Crystal  Symmetry  System  Method  Remark  Result  measured
Hf2Ge  I4/mcm  -  GGA-PBEsol  -  density of states within about 0.2 eV of the Fermi level 0.407 states/eV per atom  -
SiGe4C  P3m1, No. 156  P = 3 GPa  AM05+SOC  -  density of states within about 0.2 eV of the Fermi level 0.087 states/eV per atom  -
vanadium molybdenum silicide V2MoSi  Ama2, No. 40  -  r²SCAN  -  density of states within about 0.2 eV of the Fermi level 0.698 states/eV per atom  -
intermetallic TaZnAg  P4/nmm, No. 129  constrained to the TaAuAg lattice  HSE12  -  density of states within about 0.2 eV of the Fermi level 0.417 states/eV per atom  -
intermetallic FeNi3Al4  P4/mmm, No. 123  biaxial ε_∥ = +1.2%, (100) plane  SCAN+rVV10  -  density of states within about 0.2 eV of the Fermi level 0.558 states/eV per atom; energy relative to the unstrained cell 2.879 meV/atom; mean in-plane stress, positive in tension 3.393 GPa  -
PbSnGe3Si3  Pm, No. 6  -  r²SCAN+SOC  -  density of states within about 0.2 eV of the Fermi level 0.036 states/eV per atom  -
intermetallic TaIr2  Cmcm, No. 63  -  GGA-PBEsol  -  density of states within about 0.2 eV of the Fermi level 0.615 states/eV per atom  -
YRh2Sn  P63/mmc  (10-10) surface, 7.7 Å film  GGA-PBEsol  -  density of states within about 0.2 eV of the Fermi level 0.785 states/eV per atom  -
intermetallic Zr3AuZn2  P4/mmm, No. 123  -  HISS  -  density of states within about 0.2 eV of the Fermi level 0.469 states/eV per atom  -
niobium iron antimonide Nb6FeSb2  P-62m, No. 189  constrained to the Zr6FeSb2 lattice  GGA-PBEsol  -  density of states within about 0.2 eV of the Fermi level 0.908 states/eV per atom  -
yttrium nickel gold carbide Y2NiAuC  P4/mmm, No. 123  -  LDA  -  density of states within about 0.2 eV of the Fermi level 0.627 states/eV per atom  -
Ti4Mg2CN  P-3m1, No. 164  constrained to the Mg2Zr4CN lattice  HSE  -  density of states within about 0.2 eV of the Fermi level 0.535 states/eV per atom  -
Cr2Sc2CSi2  C2/m, No. 12  uniaxial [001] strain of +2%  r²SCAN  -  density of states within about 0.2 eV of the Fermi level 0.348 states/eV per atom; energy relative to the unstrained cell 2.910 meV/atom; uniaxial stress, positive in tension 3.303 GPa  -
silver zirconium indium carbide AgZr4InC2  P-6m2, No. 187  -  r²SCAN  -  density of states within about 0.2 eV of the Fermi level 0.605 states/eV per atom  -
zirconium nitride Zr4N3  Cmmm, No. 65  biaxial ε_∥ = +2.4%, (001) plane  BLYP  -  density of states within about 0.2 eV of the Fermi level 0.471 states/eV per atom  -
Al5SiS4  I4/m, No. 87  P = 8 GPa  HSE  -  density of states within about 0.2 eV of the Fermi level 0.220 states/eV per atom  -
Ta2MnVPt4  Cmmm  -  HISS  -  density of states within about 0.2 eV of the Fermi level 0.326 states/eV per atom; spin polarisation near the Fermi level -20.37 %; largest spin moment on one atom 4.190 μB  -
iron monostannide (FeSn)  -  slab cut parallel to the (10-11) plane, about 8 Å thick, with germanium in place of the outermost tin  r²SCAN  -  density of states within about 0.2 eV of the Fermi level 0.456 states/eV per atom; spin polarisation near the Fermi level -20.47 %; largest spin moment on one atom 2.829 μB  -
BaVO2H  P4/mmm  -  WC  -  density of states within about 0.2 eV of the Fermi level 0.431 states/eV per atom; spin polarisation near the Fermi level 79.44 %; largest spin moment on one atom 1.518 μB  -
L12 Ni3Fe  Pm-3m  -3% uniaxial strain along [110], other dimensions held  GGA-PBEsol  -  density of states within about 0.2 eV of the Fermi level 0.734 states/eV per atom; mean Fermi velocity 2.990 10⁵ m/s; spin polarisation near the Fermi level -57.39 %; largest spin moment on one atom 2.825 μB; energy relative to the unstrained cell 13.01 meV/atom; uniaxial stress, positive in tension -14.01 GPa  unstrained Ni3Fe (Pm-3m): ordered moment = 2.97 μB (for Fe, neutron diffraction)
indium lead antimonide InPbSb  P63mc, No. 186  -  HSE  doubtful  density of states within about 0.2 eV of the Fermi level 0.311 states/eV per atom  -
intermetallic Ag4Al3  C2/m, No. 12  (001) face, slab thickness = 13.0 Å  r²SCAN  -  density of states within about 0.2 eV of the Fermi level 0.295 states/eV per atom  -
hafnium gallium germanide Hf6Ga2Ge  P4/mmm, No. 123  -  r²SCAN-L  -  density of states within about 0.2 eV of the Fermi level 1.009 states/eV per atom  -
aluminium (Al)  I4/mmm, No. 139  -  HSE  -  density of states within about 0.2 eV of the Fermi level 0.366 states/eV per atom  -
Y2ZrIr3  P4/mmm  -2% biaxial strain in the (001) plane  v2-sregTM  doubtful  density of states within about 0.2 eV of the Fermi level 0.386 states/eV per atom  -
cobalt copper germanide Co3Cu2Ge  Cmmm, No. 65  -  LDA  -  density of states within about 0.2 eV of the Fermi level 1.285 states/eV per atom; spin polarisation near the Fermi level -61.73 %; largest spin moment on one atom 0.869 μB  -
intermetallic TaMo8  I4/mmm, No. 139  P = 1.5 GPa  r²SCAN  doubtful: the k-mesh, or the interpolation on it, may be too coarse  density of states within about 0.2 eV of the Fermi level 0.518 states/eV per atom  -
intermetallic Fe7Pt  Pmmm, No. 47  -  GGA-PBEsol  -  density of states within about 0.2 eV of the Fermi level 0.848 states/eV per atom; spin polarisation near the Fermi level -3.53 %; shear modulus (Hill average) 84.04 GPa; Young's modulus (Hill average) 219.8 GPa; largest spin moment on one atom 2.758 μB; Poisson's ratio (Hill average) 0.308  -
trinickel aluminide (Ni3Al)  Fm-3m, No. 225  -  rev-vdW-DF2  -  density of states within about 0.2 eV of the Fermi level 0.721 states/eV per atom; mean Fermi velocity 3.031 10⁵ m/s  -
intermetallic VPd2Au  P4/mmm, No. 123  -  vdW-DF-C09  -  density of states within about 0.2 eV of the Fermi level 0.837 states/eV per atom; mean Fermi velocity 4.240 10⁵ m/s  -
vanadium platinum boride V3PtB4  Pmmm, No. 47  biaxial ε_∥ = -1.5%, (001) plane  GGA-PBEsol  -  density of states within about 0.2 eV of the Fermi level 0.808 states/eV per atom; energy relative to the unstrained cell 5.182 meV/atom; mean in-plane stress, positive in tension -5.585 GPa  -
Ge3C  P-3m1, No. 164  -  HSE  -  density of states within about 0.2 eV of the Fermi level 0.110 states/eV per atom; shear modulus (Hill average) 67.13 GPa; Young's modulus (Hill average) 164.4 GPa; elastic constant C11 176.0 GPa; elastic constant C12 56.53 GPa; elastic constant C13 42.12 GPa  -